Computed values

## YCoIrSi₂ in I4̄m2
r²SCAN results
EFG Vzz (Si): -1.29 ×10²¹ V/m²

## Y₃Zn₂In₄ in C2/m
r²SCAN results
maximum ρλ over the transport axes: 22.0 ×10⁻¹⁶ Ω m²

## CdSnO₃ in R3̄c
GGA-PBEsol results
formation energy: -1.49 eV per atom

## Mo₃VSe₃Te₅ in P3m1, neutral antisite vanadium on the selenium sublattice (site 1 of 3), 36-atom cell, from the pure elements
rVV10 results
remark: doubtful
E_form: 3.20 eV

## CaFe₇O₁₂ in Im3̄
WC results
remark: not the ground state
magnetization M: 0.70 μB/atom

## R32 Ni₃Se₂ (101̄1)/R3̄c InF₃ (112̄0) stack
r2SCAN+rVV10 with HSE06 band edges results
remark: this method failed a lab check: a barrier's change between two metals on one substrate
electron injection barrier: 0.45 eV
hole injection barrier: 5.99 eV

## Y3Ni4B4C3 in I4/mmm, neutral C vacancy, site 4e at 0 0 0.2, C-rich
r²SCAN results
defect formation energy without geometry optimisation: 1.28 eV
change in total magnetic moment: 0.0 Bohr magnetons

## La₈Ge₅Te in I4̄
GGA-PBEsol results
formation energy: -0.92 eV per atom

## MgSbS₂I in C2/m
r2SCAN+rVV10 results
electron effective mass along the b axis: 0.20 m₀
effective electron mass at 12° to the [101] direction: 0.89 m₀
effective electron mass at 4° to the [101̄] direction: 4.1 m₀

## Sr₂MgBiSb in Cmc2₁, lithium dopant on a magnesium site (Li_Mg)
HSE results
(0/-1) charge transition level above the VBM: 0.03 eV
(0/-1) charge transition level below the CBM: 1.15 eV

## Ca₄AgAu₅ in P4/mmm
r²SCAN results
R at λ = 450 nm: 48 %
R at λ = 550 nm: 58 %
R at λ = 633 nm: 63 %
R at λ = 650 nm: 63 %

## Zn2Mo3O8 in P63mc
GGA-PBEsol results
unit-cell parameter a: 5.746 Å
cell parameter along the c axis: 9.919 Å
measured: a = 5.773, c = 9.912 Å (18 K, diffraction)

## non-crystalline silicon zirconium oxynitride (Si₀.₉₃Zr₀.₀₇O₀.₃₄₈N₁.₁₀₁)
r2SCAN+rVV10 results
remark: a learned potential made the glass
ε∞: 3.92
static permittivity εs: 8.98

## Mg6Ag5Zn in P2/m
r²SCAN results
R at λ = 450 nm: 84 %
R at λ = 550 nm: 83 %
R at λ = 633 nm: 77 %
R at λ = 650 nm: 76 %

## AuGaAl in F4̄3m
r²SCAN results
B0: 110 GPa

## YSnTe₃ in C2/m
r2SCAN+rVV10 results
average QTAIM atomic volume of Y: 16.7 Å³
average QTAIM atomic volume of Sn: 27.7 Å³
average QTAIM atomic volume of Te: 40.5 Å³

## rhombohedral LaCuO₃
spin-polarised G0W0 from HSE06 results
HSE06+G0W0 offset of the lowest empty d level above the conduction band minimum: 0.00 eV

## CaAlH₅ in P2₁/c
HSE results
high-frequency relative permittivity: 4.03
index of refraction (n): 2.01
optical birefringence: 0.055
optical reflectivity at photon energies below Eg: 0.112
high-frequency polarizability α∞: 8.31 Å³ per formula unit

## Ca(VO)2(PO4)2 in Fdd2
r2SCAN+U results
pressure derivative of the band gap: -14.7 meV/GPa
calculated dE_g/d ln V: 1.78 eV
calculated direct band gap deformation potential ∂Eg,dir/∂ln V: 2.22 eV
d ln M/d ln V: 0.32
hydrostatic bulk modulus: 121 GPa

## Ru (0001)/SnO2-ended cubic perovskite-type BaSnO₃ (001) interface
r2SCAN+rVV10 results
remark: this method failed a lab check: a work of adhesion's change between two substrates
W_sep: 2.03 J/m2
W_adh (upper limit 2 × metal surface energy): 2.03 J/m2
contact angle: 112 deg

## K2NiF4-type Sr₂TiO₄, O 1s core level, reference: IrO2, in space group 136
r²SCAN results
binding energy relative to the valence band maximum: 527.58 eV
core-level ΔEb: -2.42 eV
ΔBE (initial-state contribution): -3.70 eV
final-state part of the XPS binding energy shift: 1.29 eV

## La₃Au₄Al₂ in C2/m
r²SCAN results
R at λ = 450 nm: 49 %
R at λ = 550 nm: 55 %
R at λ = 633 nm: 59 %
R at λ = 650 nm: 59 %

## Rb3Au3Sb2 in R-3m
r2SCAN with spin–orbit coupling results
remark: The undoped crystal's own electrons and holes change the coefficient by 10 μV/K or more up to 10¹⁸ per cm³ at 900 K, and the second set's often at heavier doping and lower temperature too. Those values hang on the gap, and on giving electrons and holes the same relaxation time. r2SCAN usually makes a gap too narrow. HSE06 gives these bands a gap of 1.46 eV
intrinsic carrier density at 900 K: 7.1e+16 cm⁻³

## Ag16MgZn7Si8Se32 in I-4
r2SCANh results
magnetization M: 0.00 μB/atom

## Mg3HgTe4 in I-42m
G0W0 with spin-orbit coupling results
calculated Eg: 2.58 eV

## Mg(OH)Cl in P6₃mc
r2SCAN+rVV10 results
average volume per atom: 12.6 Å³/atom

## ScHf₃Pt₄ in Pm
r²SCAN results
shear elastic modulus: 43.5 GPa
modulus of elasticity in tension: 120 GPa
Poisson's ratio: 0.38
mass per unit volume: 15.2 g cm⁻³
hydrostatic bulk modulus: 167 GPa
universal anisotropy index (5G_V/GR + KV/KR − 6): 0.91

## Ca3Si2O7 in Ima2
r²SCAN results
root-mean-square displacement of Ca along one axis at 0 K: 0.048 Å
root-mean-square displacement of Si along one axis at 0 K: 0.042 Å
root-mean-square displacement of O along one axis at 0 K: 0.057 Å

## Li3Co4O8 in R-3m
r2SCAN+U results
formation energy: -1.54 eV per atom

## BeMn2O3 in Imm2, on the lattice of BeZn2O3
PET-OMat-S (machine-learned potential) results
lowest Γ-point phonon frequency excluding acoustic modes (imaginary reported as negative): 106.0 cm-1

## Cs2ThBr5I in I4mm
PET-MAD-S 1.6 (machine-learned potential) results
remark: without LO-TO splitting
top zone-centre optical mode: 180 cm-1

## amorphous Sb48Ge16Te36
r2SCAN+rVV10 results
remark: a learned potential made the glass; its conductivities tend to be high
Cahill–Pohl κ_min at 300 K: 0.26 W/(m K)
Cahill-Pohl minimum thermal conductivity at high temperature: 0.27 W/(m K)
longitudinal elastic wave speed: 2.36 km s⁻¹
shear sound velocity: 1.29 km s⁻¹